crystal  space group  case  theory  volume [Å³ per atom]  observed
BaSrMgS2I2  I4mm  -  PET-OMat-S (machine-learned potential)  31  -
KMnCrCl6  P-31c  -  r2SCAN+U+rVV10  26  -
Zr3Co2Si7  P2/m  -  r²SCAN  15  -
SbTeSe4  C2/c  (001) in-plane biaxial strain of +1.5%  rev-vdW-DF2  27  -
CsMnHP3O10  C2  -  r2SCAN+U  15  volume = 14.49 Å³/atom (diffraction)
Li2MgCr3(SO4)6  P1  -  r2SCAN+U  12  -
CoPdZn6  P4/mmm  -  r²SCAN  13  -
Sc2Mo3O12  R-3c  -  r²SCAN  19  -
Cr2C  I4/mcm  -  SevenNet-0 (machine-learned potential)  9  -
shirokshinite (KNaMg2Si4O10F2)  -  -3% [100] uniaxial strain  PBEsol  12  unstrained KNaMg2Si4O10F2 (C2/m): volume = 12.02 Å³/atom (diffraction)
La8Ir3Te4S  R-3m  -  r2SCAN+rVV10  30  -
FePtSb6  Pn-3  -  r²SCAN  25  -
L12 NbZn3  Pm-3m  -  r²SCAN  15  volume = 15.22 Å³/atom (diffraction)
YBiO3  R3c  -  r²SCAN  16  -
Tm2RuB6  Pbam  -  r²SCAN  10  -
CdTcF6  R-3  -  r²SCAN  14  -
ScRhCuSn  F-43m  -  r²SCAN  16  -
BeHgZn2Se4  R3m  +2% [0001] uniaxial strain  r²SCAN  23  -
IrCu2Al  F-43m  -  HSE06  13  -
Zn35OTe27S7  P1  -  HSEsol  25  -
InSbSiSe5  P-1  -  r2SCAN+rVV10  28  -
GaAl3As3Sb  R3m  -  r²SCAN  24  -
Ca3Cu9Ga2  Immm  -  r²SCAN  17  -
Co2NiRuAl4  Pmm2  -  PBEsol  12  -